{"formula": "Mg4TeSe2S", "sg": "P-4m2", "xc": "r2SCANh", "calculated bandgap [eV]": 3.1}
{"formula": "Ti3Te3S", "sg": "P21/m, no. 11", "xc": "DFT-HSE06", "calculated bandgap [eV]": 0.0}
{"formula": "CoSeO3·H2O", "sg": "P21/c, no. 14", "xc": "DFT-HSE06", "calculated bandgap [eV]": 4.7}
{"formula": "In2GaN3", "sg": "P-3m1, no. 164", "case": "-1.5% [0001] uniaxial strain", "xc": "QSGW", "calculated bandgap [eV]": 1.8}
{"formula": "CaPt3O6", "sg": "Cmmm, no. 65", "xc": "DFT-r2SCAN", "calculated bandgap [eV]": 0.3}
{"formula": "Mg2SnF6", "sg": "P-31m", "xc": "DFT-HSE06", "calculated bandgap [eV]": 5.5}
{"formula": "europium triperchlorate (Eu(ClO4)3)", "sg": "P63/m, no. 176", "xc": "DFT-HSE06", "calculated bandgap [eV]": 2.1}
{"formula": "tetragonal magnesium difluoride", "xc": "DFT-HSE06", "calculated bandgap [eV]": 9.5, "observed": "band gap = 12.4 eV (reflectance)"}
{"formula": "Pb4CdSTe4", "sg": "R-3m, no. 166", "case": "+2% [1-100] uniaxial strain", "xc": "DFT-HSE06", "calculated bandgap [eV]": 0.9}
{"formula": "Ga2SnI6", "sg": "R3, no. 146", "xc": "HSE06+D3", "calculated bandgap [eV]": 2.7}
{"formula": "WTi2Ru5", "sg": "Fmm2, no. 42", "xc": "DFT-HSE06", "remark": "doubtful: it relaxed to a cell whose proportions differ from the given one's by over 8%", "calculated bandgap [eV]": 0.0}
{"formula": "HfSnS4", "sg": "P-3m1, no. 164", "xc": "rev-vdW-DF2", "calculated bandgap [eV]": 0.9}
{"formula": "ZrTi3Te8", "sg": "R-3m, no. 166", "xc": "r2SCAN+rVV10", "calculated bandgap [eV]": 0.0}
{"formula": "RbCs2K2F5", "sg": "C2/m, no. 12", "xc": "DFT-PBEsol", "calculated bandgap [eV]": 5.6}
{"formula": "Cs2AgCdF6", "sg": "I4/mmm, no. 139", "xc": "DFT-HSE06", "calculated bandgap [eV]": 2.4}
{"formula": "Cd20PdSe21", "sg": "C2/m, no. 12", "xc": "DFT-HSE06", "calculated bandgap [eV]": 0.5}